formula, space group, case, measured, functional, remark, result
monoclinic Cu2HgSiSe2S2, C2, electron carriers, -, HSE06 with spin–orbit coupling, -, highest power factor over relaxation time (300 K) 3.6 ×10¹⁰ W/(m K² s); highest power factor over relaxation time (600 K) 13 ×10¹⁰ W/(m K² s); highest power factor over relaxation time (900 K) 25 ×10¹⁰ W/(m K² s)
Au2O, Pn-3m, -, -, r2SCAN+rVV10, -, magnetic moment 0.00 μB per atom
LiVF6, C2/m, +2.4% uniaxial strain along [001], -, DFT (r2SCAN), -, lowest optical phonon at the zone centre (negative if imaginary) -29.41 cm⁻¹; mean electronic relative permittivity 2.389; long-wavelength refractive index (mean over directions) 1.546
tetragonal CuFeBi, P4/nmm, "+1.6% [001] uniaxial strain, lateral dimensions fixed", -, DFT (PBEsol), doubtful, magnetocrystalline anisotropy (positive for an easy axis) -0.164 meV/atom; magnetocrystalline anisotropy per volume (positive for an easy axis) -1.539 MJ/m³
triclinic GeSe3S, P1, -, -, r2SCAN+rVV10, -, formation energy -0.09 eV per atom
tetragonal YPt2Ge2, P4/nmm, -, -, DFT (LDA), doubtful: it includes the strain energy of another functional's geometry, formation energy -0.92 eV per atom
pyrochlore Bi2Sn2O7, Fd-3m, holes, -, HSE06 with spin–orbit coupling, -, Seebeck coefficient at 900 K (doping 1e+18 per cm³) 842 μV/K; Seebeck coefficient at 900 K (doping 1e+19 per cm³) 644 μV/K; Seebeck coefficient at 900 K (doping 1e+20 per cm³) 445 μV/K; Seebeck coefficient at 900 K (doping 1e+21 per cm³) 242 μV/K
MnFePt2Ni8, C2/m, -, -, DFT (PBEsol), -, formation energy -0.10 eV per atom
ZrTaSi, P4/nmm, "(100) surface, 7.6 Å film", -, r2SCAN+SOC, doubtful: it includes the strain energy of another functional's geometry, surface energy 2.57 J/m²
tetragonal Zr4In2N(101) slab, I41/amd, thickness t = 8.7 Å, -, DFT (r2SCAN), -, mean distance to the nearest neighbour 2.459 Å; distance between the film's outermost nuclei 7.698 Å; shortest distance between two atoms 2.091 Å
trigonal LiZrSe2, P-3m1, -, -, DFT (r2SCAN), -, lattice constant a 3.746 Å; lattice constant c 6.662 Å; density 5.253 g/cm³; mean distance to the nearest neighbour 2.729 Å; mean distance from Zr to its 6 nearest neighbours 2.731 Å
"interface of β-Al0.75In0.5Ga0.75O3 with β-(Al0.25Ga0.75)2O3, strained to β-Ga2O3 (010)", -, -, -, a dielectric-dependent hybrid with spin–orbit coupling, -, electron barrier from the first layer into the second 0.506 eV; computed first layer's gap 4.960 eV; computed second layer's gap 5.440 eV
orthorhombic Ir3NiSi2, Pmc21, "substitutional Ga impurity at the Si site (next to 9 Ir and 1 Ni), site fraction 1/8", -, BEEF-vdW, -, density of states within about 0.4 eV of the Fermi level 0.627 states/eV per atom
triclinic lutetium pyrogermanate, P-1, "O vacancy, atomic position 2i: 0.04, 0.9, 0.64", -, r2SCAN with HSE06 band edges, further charges may be stable, transition level above valence band (+2/0) 3.22 eV; transition level below conduction band (+2/0) 2.09 eV
cubic Cd3ZnSe4, P-43m, -, -, r2SCAN+rVV10, -, bulk modulus 57 GPa
spinel MgRh2O4, -, -, -, DFT (r2SCAN), -, magnetic moment 0.00 μB per atom
Ag3Cu3P2S8, P1, "(01-1) surface, ending in Ag over S, from the bulk band edges", -, hybrid DFT (HSE06), -, surface electron affinity 3.55 eV
B2 CoFe, Pm-3m, "substitutional Ag impurity at the Fe site, site fraction 1/16", -, DFT (PBEsol), -, substitution energy 1.23 eV
triclinic AgCu3F7, P-1, -, -, DFT (r2SCAN), -, gap slope with pressure -26.6 meV/GPa; computed gap slope with log volume 0.93 eV; computed least direct gap slope with log volume 1.09 eV; log moment slope with log volume 0.06; hydrostatic bulk modulus 34.8 GPa
chalcopyrite lithium indium selenide, -, -, -, r2SCAN+rVV10, -, bulk modulus 36 GPa
orthorhombic HfSnS3, Pnma, -, -, r2SCAN+rVV10, -, "rms displacement at 298 K (Hf, a) 0.108 Å; rms displacement at 298 K (Hf, b) 0.081 Å; rms displacement at 298 K (Hf, c) 0.104 Å; rms displacement at 298 K (Sn, a) 0.136 Å; rms displacement at 298 K (Sn, b) 0.120 Å; rms displacement at 298 K (Sn, c) 0.178 Å"
Mn2Pd9Au, P4/mmm, -, -, DFT (r2SCAN), -, "electrons per atom (filled shells, Mn 3d) 5.4; band centre from the Fermi level (filled shells, Mn 3d) -2.86 eV; electrons per atom (filled shells, Pd 4d) 9.3; band centre from the Fermi level (filled shells, Pd 4d) -2.55 eV; electrons per atom (filled shells, Au 5d) 9.7; band centre from the Fermi level (filled shells, Au 5d) -4.13 eV"
tetragonal lanthanum(III) selenide, I-42d, -, -, r2SCAN+rVV10, -, shear modulus 33 GPa; Young's modulus 83 GPa
Sm3InN, Pm-3m, -, volume = 23.64 Å³/atom (diffraction), DFT (r2SCAN), -, volume 24.1 Å³ per atom